Computed values

When triclinic CaFeF6 in No. 2 is calculated with r²SCAN + spin-orbit coupling, the total spin magnetisation (μ₀M_spin) is 0.42 T.
We ran r²SCAN + spin-orbit coupling on cubic Fe2IrAl in No. 216 and found that its total spin magnetisation (μ₀M_spin) is 1.27 T.
When orthorhombic Hf2Ni3Rh3 in No. 47 is calculated with r²SCAN + spin-orbit coupling, the total spin magnetisation (μ₀M_spin) is 0.19 T.
When MnB in Cmcm is calculated with r²SCAN + spin-orbit coupling, the total spin magnetisation (μ₀M_spin) is 1.46 T. In experiments on it, the saturation moment per atom is 0.77 μB (10 K, vibrating-sample magnetometry).